According to DFT (r2SCAN), the 99Ru nuclear gamma resonance (NGR) spectrum of skutterudite PrRu₄Sb₁₂ has a δ(Ru) relative to metallic Ru of -0.50 mm/s, a quadrupole coupling eQV_zz at the Ru site of 0.44 mm/s, a main component Vzz of the EFG tensor at Ru of 5.73 ×10²¹ V/m² and a Ru quadrupolar asymmetry parameter ηQ of 0.00.

At the r2SCAN with HSE06 band edges level, chlorine replacing oxygen (ClO) in Sr₃B₆O₁₁F₂ (No. 4) (site 2a: 0.05 0.48 0.45) shows a 300 K emission peak width (FWHM) for capture of a VBM hole by the -1 charge state of 1.11 eV.

According to DFT (r2SCAN), MgTa2Ni9 (P4/mmm) has a N(EF) of 0.12 per eV per atom.

At the DFT (r2SCAN) level, the 99Ru nuclear gamma resonance (NGR) spectrum of Hf₄MnRu₅ (No. 123) shows a mean IS (vs. metallic Ru) of -0.13 mm/s.

According to rev-vdW-DF2, KH (Fm-3m) has an average volume per atom of 22 Å^3/atom. Experiment gives it a volume of 23.15 Å³/atom (diffraction).

According to DFT (r2SCAN), non-crystalline Hf₀.₅₃Al₀.₄₇O₁.₇₇ (remark: a learned potential made the glass) has a static dielectric constant ε0 of 15.0.

At the DFT (r2SCAN) level, MgAu₂ZnGa (No. 156) shows a 11 component of the elastic stiffness tensor in Voigt notation of 138 GPa, a 12 component of the elastic stiffness tensor in Voigt notation of 63.8 GPa, a 13 component of the elastic stiffness tensor in Voigt notation of 62.3 GPa, a 33 component of the elastic stiffness tensor in Voigt notation of 213 GPa, a 44 component of the elastic stiffness tensor in Voigt notation of 19.3 GPa and a 14 component of the elastic stiffness tensor in Voigt notation of -1.7 GPa.

At the hybrid DFT (HSE06) level, a chemically disordered alloy of Y₀.₆₅Sc₀.₃₅VO₄ (No. 88) shows a calculated band-gap energy of 4.2 eV.

According to DFT (r2SCAN), La₃Cu₂Sn₄ (No. 12) has a 46 component of the elastic stiffness tensor in Voigt notation of 1.4 GPa.

At the DFT (r2SCAN) level, Y2ZnTiO6 (R3) (at 300 K) shows a 100 × F_cubic/F_harmonic at classical thermal displacements of 16, a four-phonon share of heat-carrying phonon scattering in per cent of 7 and a Wigner coherence term as a percentage of total κL of 9.

According to PET-MAD-S 1.6+D3(BJ) (machine-learned potential), Rb2AgAuSe2 (P-6m2) has a lowest Γ-point phonon frequency excluding acoustic modes (imaginary reported as negative) of 39.75 cm⁻¹.

According to DFT (r2SCAN), PtCu₆Ag (No. 123) has a bulk modulus K of 164 GPa.